{"compound": "C6H18BGaO", "space_group": "P21/c", "method": "r²SCAN+D3(BJ)-ATM", "remark": "doubtful: the cell isn't fully relaxed", "mean atomic volume [A^3/atom]": 8.5, "experiment": "volume 9.26 Å³/atom (190 K, diffraction)"}
{"compound": "Ba0.5Sr0.5S3", "space_group": "P-421m", "system": "substitutionally disordered alloy", "method": "r²SCAN+rVV10", "ΔEf [eV atom⁻¹]": -1.27}
{"compound": "V4MnRu5", "space_group": "P4/mmm", "method": "DFT-r2SCAN", "avg. Bader vol. (V) [Å3]": 9.2, "avg. Bader vol. (Mn) [Å3]": 10.8, "avg. Bader vol. (Ru) [Å3]": 17.5}
{"compound": "Mn6N(0 1 0) surface", "space_group": "C2/m", "system": "top layer half a layer of Mn2N, then 2 Mn", "method": "DFT-r2SCAN", "perpendicular relaxation of the outermost manganese atoms away from the slab's central plane [Å]": -0.06, "perpendicular relaxation of the outermost nitrogen atoms away from the slab's central plane [Å]": -0.16}
{"compound": "a-In0.38Zn0.38Al0.24Ox", "method": "r²SCAN+rVV10", "remark": "a learned potential made the glass", "density ρ [g/cc]": 5.579, "Young's modulus (Y) [GPa]": 108.937, "mean coordination of the cations": 4.786, "average bond distance [Å]": 2.021, "E_form [eV atom⁻¹]": -2.066}
{"compound": "CrVO4-type InPO4", "space_group": "Cmcm", "method": "DFT-HSE06", "ΔEf [eV atom⁻¹]": -2.13}
{"compound": "V2Ir3Pt3", "space_group": "P-6m2", "method": "DFT-r2SCAN", "magnetic moment [Bohr magnetons per atom]": 0.09}
{"compound": "TlNdMgCl6", "space_group": "P-31c", "method": "r²SCAN+rVV10 shifted to the HSE06 gap", "long-wavelength index of refraction": 1.77, "ε∞": 3.14, "refractive index at 589 nm": 1.81, "birefringence Δn at long wavelengths": 0.018, "birefringence value (Δn) at λ = 589 nm": 0.019, "Abbe coefficient": 32}
{"compound": "RaSr2As2", "space_group": "P-3m1", "method": "r²SCAN+rVV10 shifted to the HSE06 gap", "calculated onset–gap separation (E_onset − E_gap) [eV]": 0.09, "direct absorption edge (α = 10 μm⁻¹) [eV]": 2.49, "α at 589 nm (direct transitions only) [per μm]": 2.2, "η_max of an ideal 0.5 μm thick solar cell (direct transitions only) [%]": 20.1}
{"compound": "Rb2Mg3H8", "space_group": "C2/m", "method": "DFT-r2SCAN", "magnetic moment [Bohr magnetons per atom]": 0.00}
{"compound": "CeS2", "space_group": "Fm-3m", "method": "DFT-HSE06", "energy at which optical absorption first reaches 10 per micrometre [eV]": 2.154, "reflectance (589 nm) [%]": 42.68, "refractive index at 589 nm": 4.756, "imaginary part of the refractive index at 589 nm": 0.235, "refractive index at 193 nm": 2.081, "imaginary part of the refractive index at 193 nm": 0.669}
{"compound": "RbNa2MnI6", "space_group": "P1", "method": "r²SCAN+U+rVV10", "abs(m_spin) on Mn (SOC) [μ_B]": 4.31, "net spin magnetisation including spin-orbit coupling [μB per formula unit]": 4.08}